Calculated properties

We ran DFT-PBEsol on Cd₂Pb₃S₂Te₃ (R3m) (remark: without LO-TO splitting) and found that its highest zone-center phonon is 258 cm-1.
When HfW₂O₈ (hafnium tungstate) (P3̄m1) is calculated with r2SCAN+rVV10 (remark: without LO-TO splitting), the highest zone-center phonon is 1059 cm-1.
We ran HISS on MgPd₅ (Cmmm) (remark: without LO-TO splitting) and found that its highest zone-center phonon is 251 cm-1.
When XeF₂ (xenon difluoride) (I4/mmm) (at 4 GPa) is calculated with MACE-MPA-0+D3(BJ) (machine-learned potential) (remark: without LO-TO splitting), the highest zone-center phonon is 467 cm-1.
When α-silicon nitride (+2.25% shear strain between [0001] and [11-20]) is calculated with DFT-PBEsol (remark: without LO-TO splitting), the highest zone-center phonon is 1014 cm-1. Measurements on unstrained Si3N4 (P31c) find a highest zone-centre phonon of 1034 cm⁻¹ (powder, Raman spectroscopy at room temperature).
When Mg₂Si (magnesium silicide) (P6̄2m) is calculated with DFT-PBEsol (remark: without LO-TO splitting), the highest zone-center phonon is 328 cm-1. In experiments on Mg2Si (Fm-3m), the highest zone-centre phonon is 266.9 cm⁻¹ (300 K, infrared-active TO mode).
When NaTbSe2 (R-3m) is calculated with r2SCAN+rVV10 (remark: without LO-TO splitting), the highest zone-center phonon is 192 cm-1.
We ran DFT-PBEsol on normal spinel magnesium aluminum oxide (-2.4% biaxial strain in the (111) plane) (remark: without LO-TO splitting) and found that its highest zone-center phonon is 779 cm-1. Experiment gives unstrained MgAl2O4 (cubic spinel, Fd-3m) a highest zone-centre phonon of 768 cm⁻¹ (single crystal, confocal Raman).
When Mg₃MnH₇ (P6₃/mmc) is calculated with DFT-r2SCAN (remark: has imaginary modes; without LO-TO splitting), the highest zone-center phonon is 1772 cm-1.
When MoGeO₂ (R3̄m) (-3% uniaxial strain along [11-20], other dimensions held) is calculated with DFT-HSE06 (remark: without LO-TO splitting), the highest zone-center phonon is 604 cm-1.
When LaVO₄ (lanthanum vanadate) (I4₁/a) (at 1.5 GPa) is calculated with DFT-PBEsol (remark: without LO-TO splitting), the highest zone-center phonon is 841 cm-1. In experiments on LaVO4 (monoclinic monazite, P21/c) at ambient pressure, the highest zone-centre phonon is 874.1 cm⁻¹ (powder, 300 K, Raman spectroscopy).
When CsSnH (Ama2) is calculated with DFT-PBEsol (remark: without LO-TO splitting), the highest zone-center phonon is 1522 cm-1.
When CdZn₃S₃Se (R3m) is calculated with SevenNet-l3i5 (machine-learned potential) (remark: without LO-TO splitting), the highest zone-center phonon is 310 cm-1.
We ran DFT-r2SCAN on cubic perovskite CsYbCl₃ (+1.6% uniaxial strain along [110]) (remark: without LO-TO splitting) and found that its highest zone-center phonon is 238 cm-1.
When TiZnGe (P6̄m2) is calculated with DFT-HSE06 (remark: doubtful: it relaxed to a cell whose proportions differ from the given one's by over 8%; without LO-TO splitting), the highest zone-center phonon is 218 cm-1.
We ran DFT-PBEsol on Zr₃Ti₃CoSe₂ (P6̄2m) (remark: without LO-TO splitting) and found that its highest zone-center phonon is 289 cm-1.
When ZrAu₅P (P4/mmm) is calculated with DFT-PBEsol (remark: without LO-TO splitting), the highest zone-center phonon is 213 cm-1.
When Sr₃SbBO₃ (P6₃/mmc) is calculated with DFT-r2SCAN (remark: without LO-TO splitting), the highest zone-center phonon is 1229 cm-1.
When HgHf2Ti (P4/mmm) is calculated with DFT-HSE06 (remark: without LO-TO splitting), the highest zone-center phonon is 229 cm-1.
We ran DFT-PBEsol on Sn₃As₄ (I4̄3d) (remark: without LO-TO splitting) and found that its highest zone-center phonon is 221 cm-1.
We ran DFT-r2SCAN on Ba₂HfTiN₄ (P4mm) (remark: without LO-TO splitting) and found that its highest zone-center phonon is 784 cm-1.
When Al₂SiS (I4̄2d) is calculated with DFT-r2SCAN (remark: without LO-TO splitting), the highest zone-center phonon is 477 cm-1.
When Cs2Y2S3Te (P3m1) (-1.5% biaxial strain in the (0001) plane) is calculated with DFT-PBEsol (remark: without LO-TO splitting), the highest zone-center phonon is 290 cm-1.
When NaCl-type indium monotelluride (+2.4% biaxial strain in the (111) plane) is calculated with DFT-HSE06 (remark: doubtful: the k-mesh, or the interpolation on it, may be too coarse; without LO-TO splitting), the highest zone-center phonon is 80 cm-1.